crystal & space group & case & method & calculated band gap [eV] & experimental value \\
\hline
Cs$_{2}$PoF$_{6}$ & P31c & - & HSE06 & 6.14 & - \\
SbCN$_{3}$ & R$\bar{3}$c & - & HSE06 & 2.16 & - \\
La$_{2}$Ga$_{2}$Br & R$\bar{3}$m & - & PBE & 0.00 & - \\
CsHICl & Pbcm & - & DD-r²SCANH with spin-orbit coupling & 6.32 & - \\
GaAl & P6$_{3}$/mmc & - & r2SCAN & 0.00 & - \\
delafossite CuGaO2 & R-3m & - & HSE06 & 2.45 & band gap 2.55 eV (powder, optical absorption) \\
Mg$_{2}$TiS$_{4}$ & Cmmm & start: r²SCAN & GW (G0W0 from r²SCAN) & 1.79 & - \\
Na$_{3}$SrNiGe & P2$_{1}$/m & - & r2SCAN & 0.00 & - \\
NaTaN2 & R-3m & - & HSE06@PBE & 2.36 & - \\
Mg$_{2}$CoMnO$_{4}$ & Cmmm & - & r²SCAN+U & 2.69 & - \\
cubic Ca$_{3}$PCl$_{3}$ & - & - & GW (G0W0 from r²SCAN) & 3.88 & - \\
BaMgMn$_{4}$As$_{4}$ & I$\bar{4}$m2 & - & r2SCAN & 0.73 & - \\